Calculated properties

Formula & Space group & Case & Theory & Remark & Result & observed \\
\hline
Ba3TiSn2O9 & P-3m1 & Lu substituting for Ba (site 1 of 2), 1 in 6 & HSE06 & - & theoretical largest energy gap near the Fermi level 3.779 eV; theoretical highest occupied to lowest unoccupied eigenvalue gap 0.000 eV & - \\
Fr$_2$Ag$_2$HfSe$_4$ (francium silver hafnium selenide) & C2 & Pt-on-Ag substitution (site 1 of 2), sublattice concentration 1/8 & DD-RSH-CAM & doubtful & theoretical largest energy gap near the Fermi level 2.082 eV & - \\
ordered GeS$_{0.5}$Se$_{0.5}$ & P3m1 & - & HSE06 & - & theoretical largest energy gap near the Fermi level 0.433 eV; theoretical highest occupied to lowest unoccupied eigenvalue gap 0.433 eV & GeS0.5Se0.5 (alloy, Pnma): band gap 1.38 eV (polarised absorption and photoreflectance) \\
InAlPAs & P$\bar{4}$m2 & Cd-on-Al substitution, 6.25% Cd doping & WC & - & theoretical largest energy gap near the Fermi level 0.949 eV; theoretical highest occupied to lowest unoccupied eigenvalue gap 0.000 eV & - \\
Cd$_4$Zn$_3$SeTe$_6$ & R3m & - & LDA & - & theoretical largest energy gap near the Fermi level 0.371 eV; theoretical highest occupied to lowest unoccupied eigenvalue gap 0.371 eV & - \\
CsTiO$_6$I & P312 & neutral Cs self-interstitial, 27-atom supercell & HSE06 & - & theoretical largest energy gap near the Fermi level 3.191 eV; theoretical highest occupied to lowest unoccupied eigenvalue gap 0.000 eV & - \\
BaBe$_2$N$_2$ (barium beryllium nitride) & I4/mcm & - & revM06 & - & theoretical largest energy gap near the Fermi level 3.750 eV; theoretical highest occupied to lowest unoccupied eigenvalue gap 3.750 eV & - \\
SnSSe & P3m1 & - & rev-vdW-DF2 & - & theoretical largest energy gap near the Fermi level 0.315 eV; theoretical highest occupied to lowest unoccupied eigenvalue gap 0.315 eV & SnSSe (alloy, P-3m1): band gap 1.59 eV (nanostructure, diffuse reflectance) \\